Measured properties

compound & method & volume of the conventional unit cell \\
\hline
TaS2 (1T, P-3m1, Z = 1) & experiment & 56.81 Å³, or 18.94 Å³ per atom \\
KBiS2 (R-3m, hexagonal axes, Z = 3, single crystal, single-crystal X-ray diffraction) & experiment & 324.7 Å³, or 27.06 Å³ per atom \\
HoMn2 (C14 hexagonal Laves, P63/mmc, 12 atoms per cell, neutron profile refinement) & experiment & 208.3 Å³, or 17.36 Å³ per atom \\
C7H7N2O3 (P-1, Z = 2, 150 K, diffraction) & experiment & 364.2 Å³, or 9.58 Å³ per atom \\
KNbS2 (P63/mmc, Z = 2, diffraction) & experiment & 157.2 Å³, or 19.65 Å³ per atom \\
WS2 (3R, R3m, hexagonal axes, Z = 3) & experiment & 160.2 Å³, or 17.80 Å³ per atom \\
ZrP (β, TiP type, hexagonal, P63/mmc, Z = 4) & experiment & 147.6 Å³, or 18.44 Å³ per atom \\
ThNCl (P4/nmm, Z = 2, X-ray diffraction) & experiment & 115.7 Å³, or 19.29 Å³ per atom \\
Nd2O3 (La2O3 type, P-3m1, 5 atoms per cell) & experiment & 76.32 Å³, or 15.26 Å³ per atom \\
BaMoO4 (scheelite, tetragonal, I41/a, 24 atoms per cell, 300 K, powder XRD) & experiment & 399.7 Å³, or 16.66 Å³ per atom \\
K4CaU3O12 (Im-3m, Z = 2, diffraction) & experiment & 630.5 Å³, or 15.76 Å³ per atom \\
DyNiBi (F-43m, 12 atoms per cell, polycrystal, powder X-ray diffraction) & experiment & 263.4 Å³, or 21.95 Å³ per atom \\
SnS2 (2H, P-3m1, Z = 1) & experiment & 67.95 Å³, or 22.65 Å³ per atom \\
CuSe3I (R-3m, hexagonal axes, 90 atoms per cell, diffraction) & experiment & 2435 Å³, or 27.06 Å³ per atom \\
MgV2O4 (Fd-3m, Z = 8, diffraction) & experiment & 591.4 Å³, or 10.56 Å³ per atom \\
C10H9IO2S (P-1, Z = 2, 298 K, diffraction) & experiment & 548.5 Å³, or 11.92 Å³ per atom \\
NbS (NiAs type, P63/mmc, Z = 2) & experiment & 61.36 Å³, or 15.34 Å³ per atom \\
Ca2Sb2O7 (Imma, Z = 4, 298 K, powder X-ray diffraction) & experiment & 557.3 Å³, or 12.66 Å³ per atom \\
Ge (Fd-3m, 8 atoms per cell, 298 K, diffraction) & experiment & 181.1 Å³, or 22.63 Å³ per atom \\
AgCO2 (P21/c, 16 atoms per cell, 300 K, diffraction) & experiment & 199.1 Å³, or 12.44 Å³ per atom \\
LaNiBN (P4/nmm, Z = 2) & experiment & 105 Å³, or 13.13 Å³ per atom \\
LaErO3 (Pnma, Z = 4, diffraction) & experiment & 300.1 Å³, or 15.00 Å³ per atom \\
CrBiO3 (C2/c, 40 atoms per cell, 50 K, diffraction) & experiment & 470.9 Å³, or 11.77 Å³ per atom \\
Ag7Zr6F31 (R-3, hexagonal axes, 132 atoms per cell) & experiment & 1664 Å³, or 12.61 Å³ per atom \\
RuO2 (tetragonal, TiO2 type, P42/mnm, 6 atoms per cell) & experiment & 63.63 Å³, or 10.61 Å³ per atom \\
NaZn2P2HO8 (P-1, 28 atoms per cell, 297 K, diffraction) & experiment & 361.2 Å³, or 12.90 Å³ per atom \\
CoPdO2 (delafossite, R-3m, hexagonal axes, 12 atoms per cell) & experiment & 123.1 Å³, or 10.26 Å³ per atom \\
Ca4SmB3O10 (Cm, Z = 2, diffraction) & experiment & 457.2 Å³, or 12.70 Å³ per atom \\
Hf2Rh (Ti2Ni type, Fd-3m, 96 atoms per cell, nominal 30 at% Rh, 500 ppm oxygen, quenched from 1200 C, X-ray diffraction) & experiment & 1872 Å³, or 19.50 Å³ per atom \\
BaCuSi4O10 (P4/ncc, Z = 4, 298 K, diffraction) & experiment & 894.4 Å³, or 13.98 Å³ per atom \\
PrSc3B4O12 (C2/c, Z = 4, diffraction) & experiment & 880.1 Å³, or 11.00 Å³ per atom \\
SrCuTe2O6 (P4132, 120 atoms per cell, diffraction) & experiment & 1940 Å³, or 16.17 Å³ per atom \\